Computed values

With HSE06, we obtain for Mn(HF2)F3 (C2/c, No. 15) a computed band gap Eg of 3.15 eV.
With GLLB-SC, we obtain for ordered BeZn0.5Hg0.5S2 (P-42m, No. 111) ((001) biaxial strain, ε∥ = +1%, ε⊥ = 0) a computed band gap Eg of 3.13 eV.
With r²SCAN, we obtain for the Hf-Zr-Cu compound Hf2ZrCu9 (R-3m, No. 166) a computed band gap Eg of 0.00 eV.
With GGA-PBEsol, we obtain for BeHgZnSe3 (beryllium mercury zinc selenide) (Imm2, No. 44) a computed band gap Eg of 0.71 eV.
Calculations on Li2CaZnF6 (lithium calcium zinc fluoride) (R3, No. 146) with HSE06 yield a computed band gap Eg of 8.19 eV.
Calculations on Sc2IrO5 (scandium iridium oxide) (C2/c, No. 15) with HSE06 yield a computed band gap Eg of 1.57 eV.
With HSE06, we obtain for LiC2O2 (C2/m, No. 12) a computed band gap Eg of 3.68 eV.
With r2SCAN+U+rVV10, we obtain for KCuCrCl6 (potassium copper chromium chloride) (C2, No. 5) a computed band gap Eg of 1.41 eV.
Calculations on CuSeCl (Cmce, No. 64) with r2SCAN+rVV10 yield a computed band gap Eg of 0.15 eV.
With r2SCAN+rVV10, we obtain for CsAgAl2Cl8 (cesium silver aluminum chloride) (P-3, No. 147) a computed band gap Eg of 4.35 eV.
Calculations on BaMg5Sb4 (barium magnesium antimonide) (P-3m1, No. 164) with HSE06 yield a computed band gap Eg of 0.81 eV.
With HSE06, we obtain for Rb2TeF6 (I4/m, No. 87) a computed band gap Eg of 5.45 eV.
Calculations on TiSnO4 (I41md) with GW (G0W0 from r2SCAN) yield a computed band gap Eg of 3.66 eV.
Calculations on Pt6TlSn (P4/mmm) with r²SCAN yield a computed band gap Eg of 0.00 eV.
Calculations on Sr2NH (P-3m1, No. 164) with RS-DDH yield a computed band gap Eg of 2.99 eV.
Calculations on AsOF (P-1, No. 2) with v2-sregTM yield a computed band gap Eg of 3.77 eV.
Calculations on AgIn5Se8 (silver indium selenide) (C2, No. 5) with HSE06 yield a computed band gap Eg of 1.07 eV. Measurements on AgIn5Se8 (P-42m) find a band gap of 1.1 eV (polycrystal, UV-vis absorption edge).
Calculations on BiNbO4 (bismuth niobium oxide) (Cmc21, No. 36) with AM05 yield a computed band gap Eg of 2.25 eV. When BiNbO4 (phase not stated) is measured, the band gap is 2.6 eV.
With HSE06, we obtain for Rb4LaAc3S8 (rubidium lanthanum actinium sulfide) (R-3m, No. 166) a computed band gap Eg of 3.65 eV.
With HSE06, we obtain for Ba3Lu4O9 (barium lutetium oxide) (R-3, No. 148) a computed band gap Eg of 4.98 eV. In the lab, Ba3Lu4O9 (R3) shows a band gap of 5.64 eV (powder, diffuse reflectance).
With r2SCAN+rVV10, we obtain for ordered La3SnTe0.5Se1.5 (C2/m, No. 12) a computed band gap Eg of 0.00 eV.
With r2SCAN+rVV10, we obtain for Gd(C2O4)Cl·3H2O (P21/c, No. 14) a computed band gap Eg of 3.74 eV.
Calculations on Cs2Ac2PaS6 (cesium actinium protactinium sulfide) (C2/m, No. 12) with HSE06 yield a computed band gap Eg of 2.17 eV.
Calculations on Ac2U2O7 (actinium uranium oxide) (Fd-3m, No. 227) with HSE06 yield a computed band gap Eg of 1.71 eV.
Calculations on Ba2YInTe5 (barium yttrium indium telluride) (Cmc21, No. 36) with HSE06 yield a computed band gap Eg of 1.45 eV. Measurements on it find a band gap of 1.36 eV (powder, diffuse reflectance).
With GGA-PBEsol, we obtain for Sr2LaTaO6 (strontium lanthanum tantalum oxide) (R-3, No. 148) (fixed Ca2LaTaO6 cell) a computed band gap Eg of 3.84 eV.
With r²SCAN, we obtain for Fe6BP2 (P-62m, No. 189) (magnetic ordering: ferromagnetic) a computed band gap Eg of 0.00 eV.
Calculations on the (001) surface plane of TaNb2Ge6 (tantalum niobium germanide) (C222, No. 21) (6.7 Å slab) with PBEsol+DMFT yield a computed band gap Eg of 0.00 eV.
Calculations on AlSiS3 (P-31m, No. 162) with HSE06+D3 yield a computed band gap Eg of 3.31 eV.
With HSE06, we obtain for ZrPN3 (C2/c, No. 15) a computed band gap Eg of 3.17 eV.
Calculations on Ba3Cu2O6 (I4/mmm) with HSE06 yield a computed band gap Eg of 0.85 eV.
Calculations on stannite Cu2HgSiTe4 (I-42m, No. 121) with HSE06 yield a computed band gap Eg of 0.83 eV.